First-principles data

## Cs2HfBr5I (I4mm), +2% uniaxial strain along [110], other dimensions held
r²SCAN results
frequency of the lowest Γ-point optical mode (negative values denote imaginary frequencies): 19.75 cm^-1
average electronic part of the relative permittivity: 3.167
n_avg (long-wavelength limit, mean over directions): 1.780

## Ba2ZrGeO6 (Fm-3m)
GGA-PBEsol results
remark: doubtful
frequency of the lowest Γ-point optical mode (negative values denote imaginary frequencies): 127.0 cm^-1

## CeSnO4 (P4/mmm)
r²SCAN results
frequency of the lowest Γ-point optical mode (negative values denote imaginary frequencies): -236.8 cm^-1

## Zr8C4S (P-4m2)
SevenNet-l3i5 (machine-learned potential) results
frequency of the lowest Γ-point optical mode (negative values denote imaginary frequencies): 91.18 cm^-1

## beta-Ga2Se3 (Cc), +4.5% biaxial strain in the (010) plane
r²SCAN results
frequency of the lowest Γ-point optical mode (negative values denote imaginary frequencies): 53.60 cm^-1
average electronic part of the relative permittivity: 6.839
n_avg (long-wavelength limit, mean over directions): 2.615
measured: unstrained Ga2Se3 (F-43m): refractive index 2.7 (Wemple-DiDomenico fit to the index from reflectance below the gap); unstrained Ga2Se3 (phase not stated): electronic permittivity 8.9

## Hf5S3Se5Te2 (P3m1), +4.5% biaxial strain in the (0001) plane
r2SCAN+D3(BJ) results
frequency of the lowest Γ-point optical mode (negative values denote imaginary frequencies): 11.38 cm^-1

## TiNb2Mo2N5 (P3m1)
PET-OMAD-S (machine-learned potential) results
frequency of the lowest Γ-point optical mode (negative values denote imaginary frequencies): 97.22 cm^-1

## Hg4Se3Te (R3m), -1.2% biaxial strain in the (11-20) plane
GGA-PBEsol results
frequency of the lowest Γ-point optical mode (negative values denote imaginary frequencies): 15.99 cm^-1